Computed values

Calculations on L12 CrPt3 with r2SCAN meta-GGA yield a second-order elastic constant C12 of 184.4 GPa, a second-order elastic constant C44 of 105.3 GPa, a maximum spin magnetic moment on a single atom of 3.183 μB, a Hill-averaged Poisson ratio of 0.326, a polycrystalline longitudinal sound velocity of 4.491 km/s and an aggregate shear-wave velocity VS of 2.284 km/s. Experiment gives CrPt3 (Pm-3m) an ordered moment of 2.22 μB (for Cr, 300 K, ordered alloy).
Calculations on CaMg6VO8 (P4/mmm) with r²SCAN+U yield a conduction-band effective mass of 0.37 m₀.
Calculations on RaCeO3 (Imma) with r2SCAN meta-GGA yield a convex hull distance ΔE_hull of 0.0 meV atom⁻¹, a cohesive energy per atom of 6.16 eV atom⁻¹, a crystallographic density Dx of 7.75 g/cm³ and a SOC-corrected formation energy of -3.372 eV atom⁻¹.
With r²SCAN+U, we obtain for monoclinic PuNb2O8 (C2/m) a magnetic moment on the plutonium atom of 1.66 μB.
Calculations on the monoclinic Co2Ag3Al3(010) surface (Cm) (film 7.2 angstroms in thickness) with HSE06 hybrid DFT (remark: doubtful) yield a work function Φ of 4.00 eV.
With HSE06 on a learned potential's paths, we obtain for Cs interstitial migration in hexagonal CsErS2 (P63/mmc) (ion charge: 1, path: the easiest) a migration energy ΔEm of 0.16 eV.
With r²SCAN+rVV10, we obtain for (C6H8N4)Cl2 (C2/m) a 46 component of the elastic stiffness tensor in Voigt notation of -8.6 GPa.
With r2SCAN meta-GGA, we obtain for La2Pt3Zn6 (P-62m) a width of the energy range where the principal components of Re ε differ in sign of 0.00 eV and an average imaginary part of the interband relative permittivity (800–2500 nm) of 51.
With r2SCAN meta-GGA, we obtain for tetragonal Pd8Ga (I4/mmm) an average imaginary part of the interband relative permittivity (800–2500 nm) of 45.
Calculations on a cubic titanium nitride (100)/trigonal lanthanum oxyselenide (0001) Schottky contact with r²SCAN+rVV10 with HSE06 band edges (remark: this method failed a lab check: a barrier's change between two metals on one substrate) yield a Schottky barrier height for electrons of 0.624 eV and a Schottky barrier height for holes of 2.64 eV.
Calculations on orthorhombic AlTa3N6 (Cmcm) with r2SCAN meta-GGA yield a crystallographic density Dx of 8.95 g/cm³, an E_compound − E_competing phases of 116 meV atom⁻¹ and a cohesive energy per atom of 6.85 eV atom⁻¹.
Calculations on tetragonal Ni2CuGa (P4/mmm) (shear strain of +2.25% between the [110] and [001] directions) with PET-OMat-S (machine-learned potential) (remark: without LO-TO splitting) yield a highest optical phonon frequency at Γ of 271 cm-1.
With SCAN+rVV10, we obtain for orthorhombic ScGaAlN3 (Imm2) ([010] axis strained uniaxially by +1.5%) an average volume per atom of 9.8 Å^3/atom.
With r²SCAN+rVV10, we obtain for monoclinic PbSeCl (C2/m) a Bader volume averaged over Pb sites of 25.8 Å³, a Bader volume averaged over Se sites of 29.4 Å³ and a Bader volume averaged over Cl sites of 31.8 Å³.
With HSE06 + SOC, we obtain for holes in monoclinic BaSn2O2(OH)2 (P21/m) a largest ratio of power factor to scattering time at 300 K of 7.2 ×10¹⁰ W/(m K² s), a largest ratio of power factor to scattering time at 600 K of 15 ×10¹⁰ W/(m K² s) and a largest ratio of power factor to scattering time at 900 K of 21 ×10¹⁰ W/(m K² s).
Calculations on monoclinic BiSb3S2Se2Te2 (Pm) with HSE06+D3 yield a cell parameter a of 7.059 Å, a b-axis length of 4.070 Å, a lattice parameter c of 10.43 Å, a crystallographic density Dx of 6.034 g/cm³, a nearest-neighbor distance averaged over all atoms of 2.767 Å and an angle β between the conventional lattice vectors a and c of 105.1 deg.
With r2SCAN meta-GGA, we obtain for tetragonal CsK2AsO4 (I-42m) (pressure: 5 GPa) a calculated bandgap energy of 4.73 eV.
Calculations on hexagonal HfSnAs2 (P-6m2) with r2SCAN meta-GGA yield a modulus of elasticity in shear of 43.6 GPa, an elastic modulus of 106 GPa, a Poisson's ratio ν of 0.22, a crystallographic density Dx of 8.03 g/cm³, a K of 62.2 GPa and a universal anisotropy of 0.01.
With HSE06 hybrid DFT, we obtain for tetragonal LiSrSb (P4/nmm) (remark: without LO-TO splitting) a highest optical phonon frequency at Γ of 359 cm-1.
Calculations on Pm-3m NiAl(110) on P-3m1 La2O3(01-11) with r²SCAN+rVV10 (remark: this method failed a lab check: work of separation) yield a work per unit area to separate the interface into two free surfaces of 1.10 J/m2.
Calculations on the orthorhombic Sc2CuGa3(102) surface (Pmm2) with r2SCAN meta-GGA yield a γ_surf of 1.23 J/m2.
With r2SCAN meta-GGA, we obtain for Ir2InGa2 (P4/mbm) a modulus of elasticity in shear of 53.3 GPa, an elastic modulus of 146 GPa, a Poisson's ratio ν of 0.37, a crystallographic density Dx of 13.3 g/cm³, a K of 180 GPa and a universal anisotropy of 0.42.
With r²SCAN+U+rVV10 shifted to the HSE06 gap, we obtain for triclinic CsPbMnCl6 (P1) a static refractive index n(0) of 1.94, an electronic contribution to the dielectric constant of 3.77, a real part of the complex refractive index at 589 nm of 2.04, a double refraction at long wavelengths of 0.194, a birefringence value (Δn) at λ = 589 nm of 0.404 and a direct absorption edge (α = 1 μm⁻¹) of 1.99 eV.
Calculations on trigonal TlSrNpBr6 (P-31c) with r²SCAN+rVV10 yield a convex hull distance ΔE_hull of 78 meV atom⁻¹, a cohesive energy per atom of 3.84 eV atom⁻¹ and a crystallographic density Dx of 4.85 g/cm³.
Calculations on cubic CaAcMg2 (Fm-3m) with r2SCAN meta-GGA yield a calculated bandgap energy of 0.00 eV.
With DFT (PBEsol), we obtain for the (311) surface of LiDy2Rh (Fm-3m) a work function Φ of 2.99 eV.
Calculations on zincblende CoN (pressure: 12 GPa) with AM05 (remark: without LO-TO splitting) yield a highest optical phonon frequency at Γ of 690 cm-1.
With r2SCAN meta-GGA, we obtain for tetragonal La2Rh4ZnGe3 (P-4m2) a lanthanum electric field gradient (Vzz) of -3.45 ×10²¹ V/m², a ηQ(La) of 0.38, an absolute value of the nuclear quadrupole coupling constant of lanthanum of 17.2 MHz, a highest nuclear quadrupole resonance frequency of lanthanum of 3.63 MHz, a zinc electric field gradient (Vzz) of 1.71 ×10²¹ V/m² and a ηQ(Zn) of 0.00.
Calculations on Ti2SiGeO8 (I-4m2) with rVV10 yield a ΔEf of -2.66 eV atom⁻¹.
Calculations on La2Au3Zn4Al (P-4m2) with r2SCAN meta-GGA yield a shortest Au–Zn distance of 2.59 Å, a shortest Zn–Al distance of 2.60 Å and a shortest La–Au distance of 3.28 Å.
Calculations on orthorhombic Ba2CdAs2 (Ibam) with DFT (PBEsol) yield an average volume per atom of 31.8 Å^3/atom. Experimentally, Ba2CdAs2 (Cmc21) has a volume of 32.18 Å³/atom (150 K, diffraction).
With r2SCAN meta-GGA, we obtain for orthorhombic Y3Mg4Rh4 (Immm) a shortest Mg–Rh distance of 2.63 Å and a shortest Y–Rh distance of 2.85 Å.